tetragonal Co4NaO8 in I4/m, #87, double counting: following, kelvin: 600 by PBEsol+DMFT at 600 K → magnetic ions' share of the states at the poorer edge of the gap by DMFT, taken as 0 if there is no gap or a wide band sets it 0.0 %, electronic heat capacity coefficient by DMFT 98 mJ/(mol K²)
tetragonal TiLiO2 in I41/amd, #141, double counting: following, kelvin: 600 by PBEsol+DMFT at 600 K → magnetic ions' share of the states at the poorer edge of the gap by DMFT, taken as 0 if there is no gap or a wide band sets it 0.0 %, electronic heat capacity coefficient by DMFT 4.4 mJ/(mol K²)
Co8FeS8 in Fm-3m, double counting: fixed, kelvin: 600 by PBEsol+DMFT at 600 K with a fixed double counting → magnetic ions' share of the states at the poorer edge of the gap by DMFT, taken as 0 if there is no gap or a wide band sets it 0.0 %, electronic heat capacity coefficient by DMFT 27 mJ/(mol K²)
monoclinic TiSBr in P21/m, #11, double counting: following, kelvin: 600 by PBEsol+DMFT at 600 K → magnetic ions' share of the states at the poorer edge of the gap by DMFT, taken as 0 if there is no gap or a wide band sets it 0.0 %, electronic heat capacity coefficient by DMFT 5.7 mJ/(mol K²)
spinel V2CuS4, double counting: fixed, kelvin: 600 by PBEsol+DMFT at 600 K with a fixed double counting → magnetic ions' share of the states at the poorer edge of the gap by DMFT, taken as 0 if there is no gap or a wide band sets it 0.0 %, electronic heat capacity coefficient by DMFT 30.8 mJ/(mol K²)
orthorhombic Ni4KSe4 in Cmmm, #65, double counting: fixed, kelvin: 600 by PBEsol+DMFT at 600 K with a fixed double counting → magnetic ions' share of the states at the poorer edge of the gap by DMFT, taken as 0 if there is no gap or a wide band sets it 0.0 %, electronic heat capacity coefficient by DMFT 47.7 mJ/(mol K²)
NiV2Se4 in C2/m, double counting: fixed, kelvin: 600 by PBEsol+DMFT at 600 K with a fixed double counting → magnetic ions' share of the states at the poorer edge of the gap by DMFT, taken as 0 if there is no gap or a wide band sets it 0.0 %, electronic heat capacity coefficient by DMFT 53.9 mJ/(mol K²)
cubic Ir4Cu3CaO12 in Im-3, #204, double counting: following, kelvin: 600 by PBEsol+DMFT at 600 K → magnetic ions' share of the states at the poorer edge of the gap by DMFT, taken as 0 if there is no gap or a wide band sets it 0.0 %, electronic heat capacity coefficient by DMFT 46 mJ/(mol K²)
trigonal Ni2NaS2 in P-3m1, #164, double counting: fixed, kelvin: 600 by PBEsol+DMFT at 600 K with a fixed double counting → magnetic ions' share of the states at the poorer edge of the gap by DMFT, taken as 0 if there is no gap or a wide band sets it 0.0 %, electronic heat capacity coefficient by DMFT 17.5 mJ/(mol K²)
rock-salt titanium nitride (TiN), double counting: fixed, kelvin: 600 by PBEsol+DMFT at 600 K with a fixed double counting → magnetic ions' share of the states at the poorer edge of the gap by DMFT, taken as 0 if there is no gap or a wide band sets it 0.0 %, electronic heat capacity coefficient by DMFT 2.4 mJ/(mol K²) [expt.: TiN (Fm-3m): Sommerfeld coefficient = 2.5 mJ/(mol K²) (low-temperature specific heat)]
cubic SRO (SrRuO3) in Pm-3m, #221, double counting: following, kelvin: 600 by PBEsol+DMFT at 600 K → magnetic ions' share of the states at the poorer edge of the gap by DMFT, taken as 0 if there is no gap or a wide band sets it 0.0 %, electronic heat capacity coefficient by DMFT 39.5 mJ/(mol K²) [expt.: SrRuO3 (Pnma): Sommerfeld coefficient = 30 mJ/(mol K²) (from 1 to 7 K, by relaxation calorimetry, on a polycrystal)]
tetragonal Rh2Ba3O7 in I4/mmm, #139, double counting: following, kelvin: 600 by PBEsol+DMFT at 600 K → magnetic ions' share of the states at the poorer edge of the gap by DMFT, taken as 0 if there is no gap or a wide band sets it 0.0 %, electronic heat capacity coefficient by DMFT 37 mJ/(mol K²)